Calculated properties

Formula & Symmetry & experiment & Functional & Remark & Ratio of bulk to shear moduli (K/G) & Longitudinal speed of sound [km/s] & Transverse elastic wave velocity v$_t$ [km/s] & Average sound velocity [km/s] & θ$_{Debye}$ [K] & κ$_{min}$ [W/(m·K)] \\
\hline
YSc$_2$As$_3$ & P$\bar{3}$m1 & - & r²SCAN & metallic, and in good metals electrons carry most of the heat & 1.49 & 5.70 & 3.39 & 3.76 & 400 & 0.89 \\
NbMnRuSn & F-43m & - & r²SCAN & metallic, and in good metals electrons carry most of the heat & 3.43 & 5.04 & 2.31 & 2.60 & 307 & 0.84 \\
C32H32N2 & P-1 & - & r2SCAN+rVV10 & - & 3.23 & 3.83 & 1.79 & 2.02 & 296 & 1.0 \\
ThBe$_{13}$ & Fm$\bar{3}$c & Debye temperature = 618 K (from the heat capacity) & r²SCAN & metallic, and in good metals electrons carry most of the heat & 0.94 & 8.32 & 5.52 & 6.04 & 837 & 2.3 \\
Mg$_2$ZrPt & F$\bar{4}$3m & - & r²SCAN & - & 1.98 & 4.89 & 2.68 & 2.99 & 340 & 0.83 \\
ZnInGaO$_4$ & R3m & - & r²SCAN & - & 2.84 & 6.44 & 3.15 & 3.54 & 465 & 1.4 \\
V$_2$MnFeIr$_2$Al$_2$ & P$\bar{4}$m2 & - & r²SCAN & metallic, and in good metals electrons carry most of the heat & 1.91 & 6.07 & 3.37 & 3.76 & 478 & 1.3 \\
YMgCu2Ge2 & P-3m1 & - & r²SCAN & metallic, and in good metals electrons carry most of the heat & 1.61 & 5.23 & 3.05 & 3.38 & 391 & 0.95 \\